Q: What does r2SCAN give for the (11-20) facet of PdIr2Mg3Y3 in P-62m (Mg-terminated, with 2 Y beneath)?
A: The work function is 3.05 eV.

Q: What does r²SCAN shifted to the HSE06 gap give for SnPbCd2K4 in Amm2?
A: The theoretical onset above band gap is 0.30 eV, the onset of direct absorption at 10 per μm is 1.43 eV, the direct absorption at 589 nm is 70 per μm and the efficiency of an ideal solar cell 0.5 μm thick by direct absorption is 2.6 %.

Task: estimate the r2SCAN result for L12 scandium trialuminide in Pm-3m.
Answer: theoretical band gap 0.00 eV

Q: What does r²SCAN+U give for UKCs2Br6 in Fm-3m?
A: The mean electron mass is 0.44 m_e.

Task: estimate the r²SCAN+rVV10 result for NaClO4·2H2O in P-1.
Answer: highest phonon frequency 3767 cm-1, highest longitudinal phonon frequency at gamma 3767 cm-1, mean phonon frequency 847 cm-1, Debye temperature of the mean phonon frequency 1624 K, widest phonon gap 1924 cm-1 and zero point energy 157.5 meV/atom

Q: What does r²SCAN with independent particles and HSE06's gap, at 589 nm give for zircon-type lutetium vanadate (gap: HSE06, wavelength: 589, thickness: 500)?
A: The refractive index at 589 nm, if that lies below the direct gap is 2.12 and the birefringence at 589 nm, if that lies below the direct gap is 0.173.

Q: What does r²SCAN+rVV10 and r²SCAN give for CH5B9Br5Cs in P4/nmm?
A: The strongest infrared line is 996 cm-1, the strongest infrared line's intensity is 433 km/mol, the total infrared intensity is 1856 km/mol and the highest polar longitudinal frequency is 3254 cm-1.

Task: estimate the r2SCAN result for Co2NiTe4 in Fd-3m.
Answer: bulk modulus 91 GPa

Q: What does r²SCAN+rVV10 give for the YCrO3(001) (Pnma)/LaCrO3(001) (Pnma) interface, lattice match 2?
A: The work of separation is 3.80 J/m², the shortest distance across is 1.96 Å and the interface dipole is 0.00309 eV.

Q: What does PET-OMat-S (machine-learned potential) give for a Zn atom occupying an Al lattice site (site 4 of 5) in Al7AgCa2 in C222 (1 in 21)?
A: The substitution energy is -0.27 eV.

Task: estimate the HSE06 result for Tl2PmTbSe4 in P2/m (remark: 4f levels left out).
Answer: theoretical band gap 1.62 eV

Q: What does r²SCAN+rVV10 give for amorphous Ti58Nb23Bi14Si5 oxide (remark: a learned potential made the glass)?
A: The density is 4.858 g/cm³, the Young's modulus is 92.792 GPa, the mean coordination of the cations is 5.617, the mean bond length is 2.000 Å and the formation energy is -2.949 eV/atom.

Q: What does HSEsol give for AuAg2Na3C6 in C2/m?
A: The mean electron mass is 0.33 m_e.

Task: estimate the r²SCAN+U result for CrAlMgO4 spinel in Imma (at 600 K).
Answer: cubic forces at classical thermal displacements percent of harmonic 19, four phonon percent of heat carrying phonons scattering 5 and tunnelling percent of conductivity 4

Task: estimate the revPBE+D3 result for α-Li2IrO3 in C2/m (remark: without LO-TO splitting).
Answer: top optical phonon 627 cm-1
Measurements on it find a highest zone-centre phonon of 640 cm⁻¹ (powder, micro-Raman).

Task: estimate the r2SCAN result for CaSnO3 (calcium metastannate) in C2/c.
Answer: field gradient Vzz (Ca) -2.78 ×10²¹ V/m², field gradient's asymmetry (Ca) 0.69, quadrupole coupling size (Ca) 2.74 MHz and highest NQR line (Ca) 0.558 MHz